First-principles data

- La₂NbAsO₈ (space group No. 119): MS-PBEl theoretical E_g 4.67 eV
- Sr₂YTcO₆ (space group No. 14): HSE06 hybrid DFT theoretical E_g 1.44 eV
- Hf₂Fe₂Ir₂InGa (space group No. 115), on the lattice of Hf2Fe2Ir2AlGa: r2SCAN meta-GGA theoretical E_g 0.00 eV
- NiAg7 (space group I4/mmm): HSE06 hybrid DFT theoretical E_g 0.00 eV
- Pb₂ZnO₂BrCl (space group No. 8): DD-r2SCANH theoretical E_g 4.01 eV
- LiNdTiO₄ (space group No. 129): GW (G0W0@r2SCAN) (remark: 4f levels left out) theoretical E_g 4.54 eV
- Sr₃AgO₄ (space group No. 123): r2SCAN meta-GGA theoretical E_g 0.00 eV
- SnGeO₄ (space group No. 14): HSE06 hybrid DFT theoretical E_g 3.14 eV
- CuAuSn (space group No. 139), +1.5% biaxial strain in the (001) plane, other dimensions held: HSE06 hybrid DFT theoretical E_g 0.00 eV
- Li₂PbGeCl₆ (space group No. 146): HSE06 hybrid DFT theoretical E_g 4.68 eV
- NaBaAgSnS₄ (space group No. 82): DSH theoretical E_g 2.76 eV
- Si₃Ge₅ (space group No. 25): HSEsol theoretical E_g 0.91 eV
- PH4Br (space group P4/nmm): HSE06+D3 theoretical E_g 5.30 eV
- Na₂Co₂(C₂O₄)₃·2H₂O (space group No. 14): HSE06 hybrid DFT theoretical E_g 4.36 eV
- NaEuVO₄ (space group No. 63): HSE06 hybrid DFT theoretical E_g 1.06 eV
- Rh₃Al₅ (space group No. 99), on the lattice of Ag3Al5: HSE06 hybrid DFT theoretical E_g 0.00 eV
- chalcopyrite CdSnP₂: DFT-LDA theoretical E_g 0.20 eV [experiment: band gap 1.16 eV (chalcopyrite)]
- MgS₂O₆F₂ (space group No. 147): HSE06 hybrid DFT theoretical E_g 8.36 eV
- B1 InP, +2.4% uniaxial strain along [110], other dimensions held: r2SCAN meta-GGA theoretical E_g 0.00 eV [experiment: InP (phase not stated): band gap 1.35 eV (direct, unstrained)]
- Ca₂TiVO₆ (space group No. 12): HSE06 hybrid DFT theoretical E_g 2.16 eV
- Mg4La2NiAu (space group Amm2): MS1 theoretical E_g 0.00 eV
- Li₂PbMnI₆ (space group No. 146): HSE06 hybrid DFT theoretical E_g 3.50 eV
- Rh₃Ag (space group No. 65), on the lattice of Pd3Ag: HISS theoretical E_g 0.00 eV
- HfNb₂VC₄ (space group No. 123): r2SCAN meta-GGA theoretical E_g 0.00 eV
- CuC2N3 (space group Cmcm): HSE06+D3 theoretical E_g 3.92 eV
- NaNbO₃ (space group No. 161): r2SCAN meta-GGA theoretical E_g 3.33 eV [experiment: NaNbO3 (Pbcm): band gap 3.4 eV (photoconductivity)]
- BaMn₂PN (space group No. 107): r2SCAN meta-GGA theoretical E_g 0.31 eV
- wolframite-type MgWO₄ (space group No. 13): HSE06 hybrid DFT theoretical E_g 4.87 eV [experiment: band gap 4.95 eV (77 K, excitation threshold of thermally stimulated luminescence)]
- Sc₃HfGa₄ (space group No. 51): r2SCAN meta-GGA theoretical E_g 0.00 eV
- C₃H₇MnNO₇ (space group No. 19): HSE06 hybrid DFT theoretical E_g 4.93 eV
- BaCdGa₂Al (space group No. 119): DFT-LDA theoretical E_g 0.00 eV
- Ba₂MgAl₇ (space group No. 115): revTPSS theoretical E_g 0.00 eV